- C4H6N4O3S2 [No. 2]: HSE06+D3 average volume per atom 11 Å³/atom [lab value: volume 10.81 Å³/atom (100 K, diffraction)]
- strontium lead zinc chloride SrPbZn2Cl8 [No. 82]: PET-OMat-S (machine-learned potential) average volume per atom 26 Å³/atom
- C4H10 [No. 14]: r2SCAN+D3(BJ) (remark: doubtful: two programs disagree under rVV10) average volume per atom 8 Å³/atom
- dicopper tin trisulfide [No. 9]: DFT (r2SCAN) average volume per atom 20 Å³/atom [lab value: volume 20.06 Å³/atom (293 K, diffraction)]
- indium gallium aluminum phosphide In2GaAl2P5 [No. 119]: DFT (r2SCAN) average volume per atom 22 Å³/atom
- ordered Ta0.5Nb0.5Fe2 [No. 216]: DFT (r2SCAN) average volume per atom 14 Å³/atom
- Cd4Al6PoO12 [I-43m]: DFT (r2SCAN) average volume per atom 16 Å³/atom
- CuAl(Te1−xSx)2 (x = 0.104) [No. 122], substitutionally disordered alloy: r2SCAN+rVV10 average volume per atom 26 Å³/atom